Crystal; Symmetry; Case; Theory; Remark; Result; measured
MgCdZn2Se4; P3m1; -; PET-OMat-S+D3(BJ) (machine-learned potential); -; atomic volume 24.9 Å³ per atom; -
Sc5InGe2; I4/mcm; -; DFT (r2SCAN); -; formation enthalpy -0.74 eV per atom; -
Sc2Fe6Ge3; P-62m; -; DFT (r2SCAN); -; computed band-gap energy 0.00 eV; -
SrAgSb; P6_3mc; same cell size and shape as CaAgSb; hybrid DFT (HSE06); -; computed band-gap energy 0.49 eV; -
Sr3CaCu; Pm-3m; -; DFT (r2SCAN); -; "real part ε1 of the complex permittivity for 633 nm light -9.5; imaginary part of the relative permittivity at 633 nm 5.6"; -
Ti4Nb4Ta4CoCu3; P-43m; -; PBEsol+DMFT; -; "largest long-lived d-shell local moment in the paramagnetic state 0.627 μ_B; max. d-shell μ_inst 1.760 μ_B; m*/m_band 1.334"; -
ferric chloride; P312; -; r²SCAN+U+rVV10; -; atomic volume 23.1 Å³ per atom; FeCl3 (R-3): volume = 23.12 Å³/atom (diffraction)
CaSnSiS4; P21/m; -; r²SCAN+rVV10; -; "electric field gradient (EFG) Vzz at calcium nuclei -2.31 ×10²¹ V/m²; η of the EFG at Ca 0.74; modulus of the calcium nuclear quadrupole coupling e²Qq/h 2.28 MHz; position of the highest-frequency peak in the calcium NQR spectrum 0.459 MHz; electric field gradient (EFG) Vzz at tin nuclei -9.95 ×10²¹ V/m²; η of the EFG at Sn 0.75"; -
TiNbMoRh; P4mm; -; DFT (r2SCAN); -; "electric field gradient (EFG) Vzz at titanium nuclei -0.06 ×10²¹ V/m²; η of the EFG at Ti 0.00; modulus of the titanium nuclear quadrupole coupling e²Qq/h 0.370 MHz; position of the highest-frequency peak in the titanium NQR spectrum 0.079 MHz; electric field gradient (EFG) Vzz at niobium nuclei 0.92 ×10²¹ V/m²; η of the EFG at Nb 0.00"; -
wurtz-stannite AgCd2GaSe4; Pmn2_1; electron carriers; HSE06+SOC; -; "peak τ-scaled power factor σS²/τ at 300 K 1.4 ×10¹⁰ W/(m K² s); peak τ-scaled power factor σS²/τ at 600 K 3.7 ×10¹⁰ W/(m K² s); peak τ-scaled power factor σS²/τ at 900 K 6.7 ×10¹⁰ W/(m K² s)"; -
Sc11Nb3O24; P1; -; DFT (r2SCAN); -; magnetization M 0.00 μ_B/atom; -
PrOBr; P4/nmm; S on Br's site; hybrid DFT (HSE06); 4f levels left out; "acceptor ionization energy (0/-1) 1.87 eV; (0/-1) acceptor level below the conduction band 3.66 eV"; -